Simulation summary

Within r²SCAN, CrCuAl [P4/nmm] is found to have an energy above hull (E_hull) of 59 meV/atom, an energy of cohesion of 3.80 eV per atom, a density of states at the Fermi level of 0.49 per eV per atom, a γ_band of 3.48 mJ/(mol K²) and a density of 6.18 g cm⁻³.

Sr4GaAs4 [P42/nmc, #137] was studied in r2SCAN+rVV10, where its energy above hull (E_hull) equals 56 meV/atom, its energy of cohesion equals 3.75 eV per atom, its density of states at the Fermi level equals 0.52 per eV per atom, its γ_band equals 11.16 mJ/(mol K²) and its density equals 4.59 g cm⁻³.

Within r²SCAN, Pt3In [I4/mmm, #139] is found to have an energy above hull (E_hull) of 33 meV/atom, an energy of cohesion of 5.26 eV per atom, a density of states at the Fermi level of 0.67 per eV per atom, a γ_band of 6.32 mJ/(mol K²), a density of 17.88 g cm⁻³ and a DFT+SOC formation energy of -0.369 eV per atom. As measured, Pt3In (Cu3Au type, Pm-3m) has a Sommerfeld coefficient of 8.28 mJ/(mol K²). As measured, Pt3In (yixunite, Pm-3m) has a density of 18.33 g/cm³.

RhAuBi6 [C2/m, #12] was studied in r2SCAN+rVV10, where its energy above hull (E_hull) equals 52 meV/atom, its energy of cohesion equals 3.15 eV per atom, its density of states at the Fermi level equals 0.53 per eV per atom, its γ_band equals 10.00 mJ/(mol K²), its density equals 10.71 g cm⁻³ and its DFT+SOC formation energy equals -0.001 eV per atom.

Within r²SCAN, Ni2Cu3Au2 [C2/m] is found to have an energy above hull (E_hull) of 65 meV/atom, an energy of cohesion of 3.95 eV per atom, a density of states at the Fermi level of 0.44 per eV per atom, a γ_band of 7.21 mJ/(mol K²), a density of 12.87 g cm⁻³ and a DFT+SOC formation energy of 0.014 eV per atom.

Within r²SCAN, Ti2CuZn5 [I4/mmm, #139] is found to have an energy above hull (E_hull) of 51 meV/atom, an energy of cohesion of 2.77 eV per atom, a density of states at the Fermi level of 0.35 per eV per atom, a γ_band of 6.56 mJ/(mol K²) and a density of 7.10 g cm⁻³.

Within r²SCAN, Ca4PdAgAu2 [R-3m, #166] is found to have an energy above hull (E_hull) of 38 meV/atom, an energy of cohesion of 3.42 eV per atom, a density of states at the Fermi level of 0.69 per eV per atom, a γ_band of 13.04 mJ/(mol K²), a density of 6.85 g cm⁻³ and a DFT+SOC formation energy of -0.648 eV per atom.

ScPdGa [Pnma, #62] was studied in r²SCAN, where its energy above hull (E_hull) equals 0.0 meV/atom, its energy of cohesion equals 4.55 eV per atom, its density of states at the Fermi level equals 0.45 per eV per atom, its γ_band equals 3.21 mJ/(mol K²) and its density equals 7.10 g cm⁻³.

Ag2FeSn3Se8 [R-3m, #166] was studied in r²SCAN, where its energy above hull (E_hull) equals 12 meV/atom, its energy of cohesion equals 3.25 eV per atom, its density of states at the Fermi level equals 0.08 per eV per atom, its γ_band equals 2.7 mJ/(mol K²), its density equals 5.94 g cm⁻³ and its DFT+SOC formation energy equals -0.351 eV per atom.

Hf3Pd12Zn [P4/mmm, #123] was studied in r²SCAN, where its energy above hull (E_hull) equals 0.0 meV/atom, its energy of cohesion equals 5.13 eV per atom, its density of states at the Fermi level equals 0.36 per eV per atom, its γ_band equals 13.6 mJ/(mol K²), its density equals 12.57 g cm⁻³ and its DFT+SOC formation energy equals -0.765 eV per atom.

Nd2Co2Al [Immm, #71] was studied in r²SCAN, where its energy above hull (E_hull) equals 76 meV/atom, its density of states at the Fermi level equals 0.56 per eV per atom, its γ_band equals 6.65 mJ/(mol K²), its density equals 7.01 g cm⁻³ and its net magnetisation without the 4f contribution equals 2.35 μB per formula unit.

Within r²SCAN, Ba2Pt3CuSb4 [P-4m2, #115] is found to have an energy above hull (E_hull) of 8 meV/atom, an energy of cohesion of 4.34 eV per atom, a density of states at the Fermi level of 0.48 per eV per atom, a γ_band of 11.2 mJ/(mol K²), a density of 9.67 g cm⁻³ and a DFT+SOC formation energy of -0.801 eV per atom.

full-Heusler ScAu2Al was studied in r²SCAN, where its energy above hull (E_hull) equals 30 meV/atom, its energy of cohesion equals 4.35 eV per atom, its density of states at the Fermi level equals 0.44 per eV per atom, its γ_band equals 4.16 mJ/(mol K²), its density equals 11.01 g cm⁻³ and its DFT+SOC formation energy equals -0.755 eV per atom. Experiment gives it a Sommerfeld coefficient of 10 mJ/(mol K²) (roughly, below about 0.9 K, from the heat capacity, on a polycrystal).

Within r²SCAN, V4InGeN2 [P-6m2, #187] is found to have an energy above hull (E_hull) of 82 meV/atom, an energy of cohesion of 5.08 eV per atom, a density of states at the Fermi level of 0.47 per eV per atom, a γ_band of 8.88 mJ/(mol K²) and a density of 6.84 g cm⁻³.

Rh9Ir2Pt [P4/mmm, #123] was studied in r²SCAN, where its energy above hull (E_hull) equals 4 meV/atom, its energy of cohesion equals 5.76 eV per atom, its density of states at the Fermi level equals 1.17 per eV per atom, its γ_band equals 33.2 mJ/(mol K²), its density equals 14.97 g cm⁻³ and its DFT+SOC formation energy equals -0.029 eV per atom.

Tl2CrPaS4 [P2/m] was studied in r²SCAN, where its energy above hull (E_hull) equals 65 meV/atom, its energy of cohesion equals 4.33 eV per atom, its density of states at the Fermi level equals 0.27 per eV per atom, its γ_band equals 5.04 mJ/(mol K²), its density equals 6.95 g cm⁻³ and its DFT+SOC formation energy equals -1.069 eV per atom.

BaIn2Sn2 [I4/mmm, #139] was studied in r²SCAN, where its energy above hull (E_hull) equals 78 meV/atom, its energy of cohesion equals 3.06 eV per atom, its density of states at the Fermi level equals 0.44 per eV per atom, its γ_band equals 5.20 mJ/(mol K²), its density equals 6.29 g cm⁻³ and its DFT+SOC formation energy equals -0.390 eV per atom.

YNiIr2B2 [Cmmm, #65] was studied in r²SCAN, where its energy above hull (E_hull) equals 27 meV/atom, its energy of cohesion equals 6.60 eV per atom, its density of states at the Fermi level equals 0.30 per eV per atom, its γ_band equals 4.26 mJ/(mol K²), its density equals 12.19 g cm⁻³ and its DFT+SOC formation energy equals -0.688 eV per atom.

Within r²SCAN, Pd7Sn3 [C2/m, #12] is found to have an energy above hull (E_hull) of 33 meV/atom, an energy of cohesion of 4.33 eV per atom, a density of states at the Fermi level of 0.45 per eV per atom, a γ_band of 10.5 mJ/(mol K²), a density of 11.07 g cm⁻³ and a DFT+SOC formation energy of -0.477 eV per atom.

Within r²SCAN, Y6GeS4 [Cmcm, #63] is found to have an energy above hull (E_hull) of 24 meV/atom, an energy of cohesion of 5.55 eV per atom, a density of states at the Fermi level of 0.44 per eV per atom, a γ_band of 11.4 mJ/(mol K²) and a density of 4.86 g cm⁻³.

Within r²SCAN, MnCu8Zn6 [R-3] is found to have an energy above hull (E_hull) of 80 meV/atom, an energy of cohesion of 2.90 eV per atom, a density of states at the Fermi level of 0.29 per eV per atom, a γ_band of 10.3 mJ/(mol K²) and a density of 8.31 g cm⁻³.

Within r2SCAN+rVV10, HgAs2 [I4122, #98] is found to have an energy above hull (E_hull) of 37 meV/atom, an energy of cohesion of 2.25 eV per atom, a density of states at the Fermi level of 0.11 per eV per atom, a γ_band of 0.78 mJ/(mol K²), a density of 7.66 g cm⁻³ and a DFT+SOC formation energy of 0.026 eV per atom.

Within r²SCAN, RuIr5 [P4/mmm, #123] is found to have an energy above hull (E_hull) of 14 meV/atom, an energy of cohesion of 7.01 eV per atom, a density of states at the Fermi level of 0.87 per eV per atom, a γ_band of 12.24 mJ/(mol K²), a density of 20.88 g cm⁻³ and a DFT+SOC formation energy of -0.027 eV per atom.

NiPdCuAl [I-4m2, #119] was studied in r²SCAN, where its energy above hull (E_hull) equals 40 meV/atom, its energy of cohesion equals 4.53 eV per atom, its density of states at the Fermi level equals 0.26 per eV per atom, its γ_band equals 2.48 mJ/(mol K²) and its density equals 8.50 g cm⁻³.